| Compound | Symmetry | System | measured | Theory | Remark | Result |
|---|---|---|---|---|---|---|
| V2Co3Ni | C2 | - | - | PBEsol | - | density of states within about 0.2 eV of the Fermi level 1.326 states/eV per atom; spin polarisation near the Fermi level -29.84 %; largest spin moment on one atom 0.760 μB |
| cubic SbTe | Fm-3m | - | - | AM05 | - | density of states within about 0.2 eV of the Fermi level 0.634 states/eV per atom; mean Fermi velocity 13.77 10⁵ m/s |
| trigonal BaNiBiO6 | P312 | with the lattice vectors of BaPtBiO6 | - | r2SCAN | - | density of states within about 0.2 eV of the Fermi level 0.856 states/eV per atom; spin polarisation near the Fermi level -98.19 %; largest spin moment on one atom 0.147 μB |
| orthorhombic W3Ta | Ama2 | - | - | HSE06 | doubtful | density of states within about 0.2 eV of the Fermi level 0.550 states/eV per atom |
| In4NPAs2 | R3m | +1% uniaxial strain along [1-100] | - | LDA | - | density of states within about 0.2 eV of the Fermi level 0.096 states/eV per atom; energy relative to the unstrained cell 0.525 meV/atom; uniaxial stress, positive in tension 0.720 GPa |
| orthorhombic Sr4AuAg3 | Pmm2 | - | - | PBEsol | doubtful: it relaxed to a cell whose proportions differ from the given one's by over 8% | density of states within about 0.2 eV of the Fermi level 0.598 states/eV per atom |
| Sr2Ag3In6 | P-62m | (10-10) surface, 21.9 Å film | - | r2SCAN | doubtful | density of states within about 0.2 eV of the Fermi level 0.355 states/eV per atom |
| trigonal V2SiMoC4 | P3m1 | -1.5% equibiaxial strain in (0001), other strain components zero | - | r2SCAN | - | density of states within about 0.2 eV of the Fermi level 0.455 states/eV per atom; energy relative to the unstrained cell 7.660 meV/atom; mean in-plane stress, positive in tension -7.417 GPa |
| TiMo | Pmmn | (010) surface, 6.7 Å film | - | PBEsol | - | density of states within about 0.2 eV of the Fermi level 1.331 states/eV per atom |
| tetragonal Ta5Re3 | P4/mmm | - | - | WC | - | density of states within about 0.2 eV of the Fermi level 0.330 states/eV per atom |
| monoclinic Hf2Nb3C2N3 | C2/m | (100) slab, 13.8 Å thick film | - | r2SCAN | - | density of states within about 0.2 eV of the Fermi level 0.435 states/eV per atom |
| tetragonal FeIr2Ga3 | P4/mmm | with the lattice vectors of FeCo2Ga3 | - | PBEsol | - | density of states within about 0.2 eV of the Fermi level 0.282 states/eV per atom; shear modulus (Hill average) 166.1 GPa; Young's modulus (Hill average) 438.4 GPa; elastic constant C11 598.3 GPa; elastic constant C12 304.4 GPa; elastic constant C13 311.8 GPa |
| Ni2SnTe2 | - | sheet, two layers, turned 180°, Te over Ni | - | LDA | - | density of states within about 0.2 eV of the Fermi level 0.565 states/eV per atom; binding energy of the two layers 0.445 J/m² |
| orthorhombic Nb6MoRh | Pmmm | - | - | mBEEF | doubtful: the k-mesh, or the interpolation on it, may be too coarse | density of states within about 0.2 eV of the Fermi level 0.621 states/eV per atom |
| Pb2FeTaO6 | P4/mmm | - | Pb2FeTaO6 (alloy, R3m): ordered moment = 3.08 μB (for Fe, 10 K, neutron powder diffraction) | r2SCAN+SOC | not the ground state | density of states within about 0.2 eV of the Fermi level 0.110 states/eV per atom; largest spin moment on one atom 4.077 μB; largest orbital moment on one atom, in size 0.027 μB |
| Ni2Mo2AgCu3 | P4mm | on the lattice of Ti2Mo2AgCu3 | - | PBEsol | - | density of states within about 0.2 eV of the Fermi level 1.060 states/eV per atom |